MgI2 [No. 122], nonmagnetic calculation
functional: r2SCAN
E_form: -1.18 eV per atom
experiment: MgI2 (P-3m1): formation enthalpy -364 kJ/mol, or -1.258 eV/atom (298 K)

AlPS4 [No. 63]
functional: optB86b-vdW
E_form: -0.58 eV per atom

RbK2Au3Bi2 [No. 166]
functional: r2SCAN+rVV10
E_form: -0.42 eV per atom

RuIrGeTi [No. 99]
functional: r2SCAN
E_form: -0.52 eV per atom

Te2SeO7 [No. 31]
functional: r2SCAN+D4
E_form: -0.93 eV per atom

fluorite-type ScH2
functional: r2SCAN
E_form: -0.75 eV per atom
experiment: formation enthalpy -201 kJ/mol

Fe2PtCu [P4/mmm]
functional: r2SCAN
E_form: -0.07 eV per atom

BaSnS3 [P63/mmc]
functional: PBEsol
E_form: -1.09 eV per atom

EuVO4 [I41/amd]
functional: r2SCAN+rVV10
E_form: -3.03 eV per atom

Ca5N [P-3m1]
functional: r2SCAN
E_form: -0.40 eV per atom

La2AgAl3 [P6/mmm]
functional: r2SCAN
E_form: -0.46 eV per atom

NbTiMo2 [No. 65]
functional: PET-OMat-S (machine-learned potential)
E_form: -0.06 eV per atom

Fe3PdPt2 [No. 65]
functional: r2SCAN+rVV10
E_form: -0.27 eV per atom

KAg2TaS4 [No. 121]
functional: r2SCAN
E_form: -0.87 eV per atom

CaCdSe2 [R-3m]
functional: r2SCANh
E_form: -1.51 eV per atom

TlMgF3 [No. 221]
functional: r2SCAN
E_form: -3.07 eV per atom